First-principles data

Within r²SCAN, Si2N2O (Cmc2_1) ([001] axis strained uniaxially by -1%) is found to have a computed band gap Eg of 5.70 eV.
ZrS2 (R-3m) (+1.5% (0001) biaxial strain) was studied in GW (G0W0 from r²SCAN), where its computed band gap Eg equals 1.81 eV. In experiments on unstrained ZrS2 (P-3m1), the band gap is 1.82 eV.
Within HSE06, Na3Ag3As2 (R-3m) is found to have a computed band gap Eg of 0.73 eV.
Within GGA-PBEsol, a (010)-oriented film of Mn2Rh3Ge (around 13 Å in thickness, indices relative to the ordered structure's axes, outermost Mn exchanged for Fe) is found to have a computed band gap Eg of 0.00 eV.
NaAcPb2S4 (Cccm) was studied in r²SCANh, where its computed band gap Eg equals 2.24 eV.
Within HSE06, Bi2SiO5 (Cmc2_1) is found to have a computed band gap Eg of 4.06 eV.
Within HSE06, pyrite-type PtP2 is found to have a computed band gap Eg of 1.69 eV.
Ra2CmF8 (C2/m) was studied in HSE06, where its computed band gap Eg equals 2.03 eV.
Within HSE06, Eu2Tc2O7 (Fd-3m) is found to have a computed band gap Eg of 0.85 eV.
C14H34B18CoOS4 (P1) was studied in HSE06, where its computed band gap Eg equals 0.83 eV.
Within r²SCAN, Ca4C3 (P6/mmm) is found to have a computed band gap Eg of 0.00 eV.
Within r²SCAN, Sc2GaSb (Cmcm) is found to have a computed band gap Eg of 0.00 eV.
Within DSH, SnS (P2_1/m) is found to have a computed band gap Eg of 0.51 eV. Measurements on SnS (phase not stated) find a band gap of 1.1 eV (indirect, bulk).
Cd2SnGeBr8 (P-1) was studied in evGW0@r²SCAN, where its computed band gap Eg equals 3.68 eV.
Rb3CaNp2O9 (P3m1) was studied in r²SCAN+U, where its computed band gap Eg equals 1.40 eV.
Within r²SCAN+rVV10, C16H14OS (Pc) is found to have a computed band gap Eg of 3.53 eV.
Within r²SCAN, CsMgPuF6 (Imma) is found to have a computed band gap Eg of 1.34 eV.
Within HSE06, Mn2RhS4 (C2/m) is found to have a computed band gap Eg of 0.00 eV.
Within GLLB-SC, ordered In0.25Ga0.5Al0.25As (Amm2) is found to have a computed band gap Eg of 0.92 eV.
Within HSE06, Cu2CoFe3(PO4)6 (R3) is found to have a computed band gap Eg of 1.06 eV.
Within HSE06, Li3Fe2O6 (C2/m) is found to have a computed band gap Eg of 0.69 eV.
Within HSE06, CsZnPO4 (Pnma) is found to have a computed band gap Eg of 5.98 eV.
Within HSE06, Lu4Hf3O12 (P-1) is found to have a computed band gap Eg of 6.17 eV.
Within evGW0@r²SCAN, NaNbWO6 (P-421m) (-1% biaxial strain in the (001) plane) is found to have a computed band gap Eg of 4.18 eV.
Within HSE06, Rb2CrMoN4 (R3) is found to have a computed band gap Eg of 1.12 eV.
Within HSE06, AgCNS (R3m) is found to have a computed band gap Eg of 3.41 eV. Experiment gives AgCNS (C2/c) a band gap of 3.4 eV (powder, nanostructure, diffuse reflectance).
Within HSE06, ordered Ti0.8Zr0.2 (I4/m) is found to have a computed band gap Eg of 0.00 eV.
CsICl6 (R-3m) was studied in HISS+SOC, where its computed band gap Eg equals 2.61 eV.
Within r²SCAN+U, MgInVO4 (P4_1) is found to have a computed band gap Eg of 1.57 eV.
CdTl4P4Se (R3m) ([1-100] axis strained uniaxially by +2.4%) was studied in HSE06, where its computed band gap Eg equals 0.00 eV.
Within HSE06, Zn2SnSiBiAs3 (P1) is found to have a computed band gap Eg of 0.65 eV.
Within HSE06, Rb2CeCu3F12 (Cm) is found to have a computed band gap Eg of 3.18 eV.